{"compound": "Zn2STe", "space_group": "P3m1", "system": "at 0.5 GPa", "method": "DFT (PBEsol)", "lowest optical phonon at the zone centre (negative if imaginary) [cm⁻¹]": 47.50, "mean lattice thermal conductivity at 300 K [W/(m K)]": 9.559, "lattice thermal conductivity across the c axis at 300 K [W/(m K)]": 10.51, "mean lattice thermal conductivity at 300 K with a single isotope of each element [W/(m K)]": 9.950}
{"compound": "Pt4CuBi4", "space_group": "P-6m2", "method": "r2SCAN+rVV10", "magnetic moment [μB per atom]": 0.0}
{"compound": "Ni3GeBiS2", "space_group": "R-3m", "method": "DFT (r2SCAN)", "magnetic moment [μB per atom]": 0.0}
{"compound": "B3 BeSe", "system": "-1.5% biaxial strain parallel to (001)", "method": "DFT (PBE)", "electron effective mass [electron masses]": 0.35}
{"compound": "Ca3PbSe4", "space_group": "Pm-3m", "method": "hybrid DFT (HSE06)", "calculated band gap [eV]": 1.4}
{"compound": "BiPdO2I", "space_group": "Cmcm", "method": "r2SCAN+rVV10", "density [g/cm³]": 7.85, "energy above competing phases [meV/atom]": 160, "cohesive energy [eV/atom]": 3.58}
{"compound": "KSrHg2", "space_group": "Fm-3m", "method": "DFT (r2SCAN)", "width of the hyperbolic range of photon energy [eV]": 0.00, "chroma C*": 28, "lightness L*": 88, "redness a*": -1, "yellowness b*": 28, "least plasma energy over polarisations [eV]": 5.39}
{"compound": "Li2ZnGeO4", "space_group": "Pc", "method": "an optimally tuned hybrid with spin-orbit coupling", "calculated band gap [eV]": 6.5}
{"compound": "KBaTa2O6", "space_group": "Fm-3m", "method": "DFT (PBE)", "shear modulus [GPa]": 108.7, "Young's modulus [GPa]": 273}
{"compound": "YNiP", "space_group": "I41md", "method": "DFT (r2SCAN)", "density [g/cm³]": 5.88, "energy above competing phases [meV/atom]": 7, "cohesive energy [eV/atom]": 5.38, "states at Fermi level [per eV per atom]": 0.46}
{"compound": "Cs3Au2I", "space_group": "Cmmm", "method": "DFT (r2SCAN)", "density [g/cm³]": 5.94, "energy above competing phases [meV/atom]": 16, "cohesive energy [eV/atom]": 2.51}
{"compound": "Y2Ni11Be6", "space_group": "R-3m", "method": "DFT (r2SCAN)", "magnetic moment [μB per atom]": 0.0}
{"compound": "AlB2P2As", "space_group": "I-4m2", "system": "under uniaxial strain of +1% in the [001] direction", "method": "WC", "volume [Å³ per atom]": 15}
{"compound": "double perovskite Ca2AlTaO6", "method": "DFT (r2SCAN)", "calculated band gap [eV]": 4.8}
{"compound": "Li3Cr3TiO8", "space_group": "R-3m", "method": "DFT (r2SCAN)", "largest atomic moment [μB]": 2.39, "magnetisation [T]": 0.00, "lead of parallel spins over the best other order [meV per magnetic atom]": -43}
{"compound": "HfSiC2", "space_group": "R3m", "system": "under uniaxial strain of -2% in the [0001] direction", "method": "MACE-MPA-0 (machine-learned potential)", "energy relative to the unstrained cell [meV/atom]": 3.956, "uniaxial stress, positive in tension [GPa]": -4.768}
{"compound": "Na2LiInAs2", "space_group": "Ibam", "method": "r2SCAN+rVV10", "magnetic moment [μB per atom]": 0.0}
{"compound": "ZrSSe", "space_group": "C2/m", "system": "free-standing 2D crystal, 1L", "method": "r2SCAN+D3(BJ)", "cleavage energy [J/m²]": 0.3}
{"compound": "V2BeB2", "space_group": "Immm", "method": "DFT (r2SCAN)", "formation energy [eV per atom]": -0.7}
{"compound": "Be2(H2PO2)3(OH)", "space_group": "C2", "method": "DFT (PBE)", "density [g/cm³]": 1.15, "energy above competing phases [meV/atom]": 44, "cohesive energy [eV/atom]": 4.30}
{"compound": "RbMn2CuAs2", "space_group": "I4/mmm", "system": "transition: Néel", "method": "r2SCAN+rVV10 fit to orders", "Curie-Weiss temperature by the fit to orders [K]": -2052, "magnon bandwidth by the fit to orders [meV]": 140, "magnon speed by the fit to orders [km/s]": 43.0}
{"compound": "WTcIr2", "space_group": "Pmm2", "system": "compare: structure", "method": "DFT-LDA", "volume in LDA [Å³ per atom]": 14.08, "formation energy in LDA [eV per atom]": -0.353}
{"compound": "Ca2ZrSi3O10", "space_group": "P-1", "method": "DFT (r2SCAN)", "magnetic moment [μB per atom]": 0.0}
{"compound": "CuPt-ordered In2AsSb", "space_group": "R3m", "system": "(11-20) surface, 4.5 Å film", "method": "DFT (r2SCAN)", "calculated smallest direct gap [eV]": 1.764, "measured": "InAs0.50Sb0.50 (alloy, zinc blende, F-43m): band gap 0.11 eV (film, 5 K, magneto-infrared transmission)"}